β-Li3Sb, +5.4% shear strain between [001] and [110]; HSE06@PBE; calculated Eg (direct) 2.669 eV; vs experiment: Li3Sb (Fm-3m): smallest direct gap 3.1 eV (film, optical)
Mg6SeTe5 [P3m1], +5.4% shear strain between [1-100] and [0001]; HSEsol; calculated Eg (direct) 2.666 eV
copper indium titanium oxide (CuInTiO4) [No. 160]; r²SCAN; formation energy -2.04 eV per atom
TiSnS4 [P-3m1], +2.4% biaxial strain in the (0001) plane; MACE-MPA-0+D3(BJ) (machine-learned potential); lowest q = 0 optical phonon frequency ν_opt (minus sign if imaginary) 29.96 cm-1
N1 O1 P1 [No. 1]; r2SCAN+rVV10; calculated density 2.26 g/cm^3; E_hull (compound itself excluded from the hull) 76 meV atom⁻¹; cohesive energy (E_coh) 4.98 eV per atom
C15 CaPd2 [No. 227]; r²SCAN; ρ(300 K) for 8 nm × 8 nm wire from r2SCAN 42.2 micro-ohm cm
L11 CoPt, zinc substitutional on cobalt (ZnCo), 25% Zn; PBE; near-Fermi-level density of states (DOS, window half-width ≈ 0.4 eV) 1.113 states/eV per atom; spin polarisation near the Fermi level -58.07 %; total magnetization of the cell 5.811 μB; maximum spin magnetic moment on a single atom 1.776 μB
Br6 K2 Se1 [No. 225]; r2SCAN+rVV10; calculated density 3.80 g/cm^3; E_hull (compound itself excluded from the hull) 8 meV atom⁻¹; cohesive energy (E_coh) 2.50 eV per atom
C1 Co2 Hf1 Si1 [No. 63]; r²SCAN; magnetic moment 0.00 Bohr magnetons per atom
InGaAl2Sb4 [Cm]; r²SCAN; conduction-band effective mass 0.07 m_e
Mo3NbN4 [P4/mmm]; PBEsol; average volume per atom 10.0 Å³/atom
Ge1 P1 Te2 Ti1 [No. 160], two-dimensional crystal, 3 layers; LDA; cleavage energy 0.39 J m⁻²
Br1 Fe1 Li1 Te1 [No. 129]; r²SCAN; formation energy -0.89 eV per atom
LiF [Fm-3m], at 12 GPa; PET-OMAD-S (machine-learned potential); average volume per atom 7.1 Å³/atom; vs experiment: LiF (Fm-3m) at ambient pressure: volume 8.17 Å³/atom (diffraction)
4H-Ag [No. 194]; EAM (force field); average volume per atom 17.2 Å³/atom; vs experiment: volume 18.04 Å³/atom (diffraction)
Zr3Ru intermetallic [No. 123]; PBE; lowest Drude plasma frequency in any crystal direction 3.86 eV; intraband plasma frequency maximised over crystal directions 5.07 eV; RMS Fermi velocity vF,rms 4.30 10⁵ m/s; ρ × λ 10.1 10⁻¹⁶ Ω m²; ρ0λ along the optimal transport axis 8.7 10⁻¹⁶ Ω m²; product of bulk resistivity and mean free path along the least favourable axis 14.9 10⁻¹⁶ Ω m²